{"compound": "ZnInSbTe", "space_group": "No. 31", "method": "HSE06", "computed min. direct gap [eV]": 1.08}
{"compound": "SrTaO2N", "space_group": "P-1", "method": "HSE06", "computed min. direct gap [eV]": 4.78, "calculated density [g cm⁻³]": 7.28, "formation energy ΔEcp relative to the most competing phases [meV per atom]": 74, "measured": "SrTaO2N (perovskite, I4/mcm): optical gap 2.1 eV (powder, 298 K, diffuse reflectance onset)"}
{"compound": "barium magnesium antimonide (BaMg2Sb2)", "space_group": "No. 164", "method": "HSE06", "computed min. direct gap [eV]": 2.13, "calculated density [g cm⁻³]": 4.40, "formation energy ΔEcp relative to the most competing phases [meV per atom]": -124, "measured": "density 4.47 g/cm³ (Al2CaSi2 type, X-ray density)"}
{"compound": "potassium cadmium antimonide (KCdSb)", "space_group": "No. 198", "method": "HSE06", "computed min. direct gap [eV]": 1.47}
{"compound": "sodium silver scandium oxide (NaAgSc2O4)", "space_group": "No. 164", "method": "HSE06", "computed min. direct gap [eV]": 4.45}
{"compound": "beta-Ga2Se3", "space_group": "No. 9", "method": "HSE06", "computed min. direct gap [eV]": 1.94, "calculated density [g cm⁻³]": 4.87, "measured": "band gap 1.98 eV (β, 300 K, electrical)"}
{"compound": "LiIn2SbO6", "space_group": "Pc", "method": "r²SCAN", "computed min. direct gap [eV]": 2.37}
{"compound": "In(OH)3", "space_group": "No. 9", "method": "PBEsol", "computed min. direct gap [eV]": 2.85, "measured": "In(OH)3 (cubic, Im-3): band gap 4.99 eV (powder, UV-vis diffuse reflectance)"}
{"compound": "sodium mercury oxide (Na2HgO2)", "space_group": "No. 139", "method": "HSE06", "computed min. direct gap [eV]": 3.05}
{"compound": "KSm2CuSe4", "space_group": "Cmcm", "method": "HSE06", "remark": "4f levels left out", "computed min. direct gap [eV]": 1.83}
{"compound": "CsAg2TaTe4", "space_group": "P2", "method": "r²SCAN", "computed min. direct gap [eV]": 1.65}
{"compound": "CsCdAuS2", "space_group": "Cmme", "method": "HSE06", "computed min. direct gap [eV]": 3.50, "calculated density [g cm⁻³]": 5.68, "formation energy ΔEcp relative to the most competing phases [meV per atom]": 1}
{"compound": "thallium copper iodide (TlCuI2)", "space_group": "No. 140", "method": "HSE06", "computed min. direct gap [eV]": 1.50}
{"compound": "strontium lanthanum hydride (SrLa2H8)", "space_group": "No. 71", "method": "HSE06", "computed min. direct gap [eV]": 2.92, "calculated density [g cm⁻³]": 4.64, "formation energy ΔEcp relative to the most competing phases [meV per atom]": -6}
{"compound": "RbNF6", "space_group": "No. 148", "method": "HSE06", "computed min. direct gap [eV]": 4.69}
{"compound": "Be(CN)2", "space_group": "No. 102", "method": "HSE06", "computed min. direct gap [eV]": 7.72}